Computed values

[r²SCAN] Al6Si5 (R-3c): cell volume per atom = 19.2 Å3/atom
[r²SCAN+U] NiMnSc2O6 (R3, No. 146): cell volume per atom = 10.5 Å3/atom
[GGA-PBEsol] AlCrZr12N16 (P4/mmm, No. 123): cell volume per atom = 11.9 Å3/atom
[r²SCAN] YSc4N5 (P-3m1, No. 164): cell volume per atom = 12.0 Å3/atom
[MACE-MPA-0 (machine-learned potential)] ZrNb2Mo (Cmmm, No. 65): cell volume per atom = 18.6 Å3/atom
[r²SCAN] Ni15Zn4Sb (P4/mmm, No. 123): cell volume per atom = 11.3 Å3/atom
[r²SCAN] GaAl2B2N5 (Cm, No. 8): cell volume per atom = 8.6 Å3/atom
[GGA-PBEsol] MgScTa (I4mm, No. 107): cell volume per atom = 20.3 Å3/atom
[GGA-PBEsol] tetragonal Zn3P2: cell volume per atom = 17.9 Å3/atom [measured: volume 18.59 Å³/atom (diffraction)]
[PET-OMat-S (machine-learned potential)] ordered AgCuAl2.5In1.5 (Fmm2, No. 42): cell volume per atom = 19.6 Å3/atom
[LDA] NbIrAgAl (F-43m, No. 216): cell volume per atom = 15.3 Å3/atom
[r²SCAN] ZrTa3Al2 (Fmm2): cell volume per atom = 17.9 Å3/atom
[r²SCAN] ZrOsAs (P-62m, No. 189): cell volume per atom = 16.5 Å3/atom
[r²SCAN] Mg2ScNbO6 (R3, No. 146): cell volume per atom = 11.0 Å3/atom
[r²SCAN+rVV10] SbI3Br2Cl6 (P-1, No. 2): cell volume per atom = 32.7 Å3/atom
[rev-vdW-DF2] ZrSe3 (Cmcm, No. 63), at 4 GPa: cell volume per atom = 21.6 Å3/atom [measured: ZrSe3 (P21/m) at ambient pressure: volume 23.74 Å³/atom (diffraction)]
[r²SCAN] Ca3Au2Zn3 (Cmcm, No. 63): cell volume per atom = 22.4 Å3/atom
[SevenNet-0 (machine-learned potential)] Ag9Cu3Sn4 (Pm, No. 6), (010)-plane biaxial strain: -4.5%: cell volume per atom = 17.8 Å3/atom
[r²SCAN+U+rVV10] CsRb2Mn3Cl9 (R-3m, No. 166): cell volume per atom = 26.5 Å3/atom
[r²SCAN+D4] CeWO4Cl (Pc, No. 7): cell volume per atom = 15.7 Å3/atom [measured: volume 15.78 Å³/atom (298 K, diffraction)]
[PET-OMat-S (machine-learned potential)] Co4Pt3Mn2 (C2/m): cell volume per atom = 13.2 Å3/atom
[revPBE+D3] CsCl-type ScIr: cell volume per atom = 16.0 Å3/atom [measured: volume 16.48 Å³/atom (diffraction)]
[r²SCAN] Cs8NaYZr3As8 (P222, No. 16): cell volume per atom = 39.2 Å3/atom
[MACE-MPA-0 (machine-learned potential)] InAuI2 (C2/m, No. 12), -0.5% axial strain in the [100] direction: cell volume per atom = 42.1 Å3/atom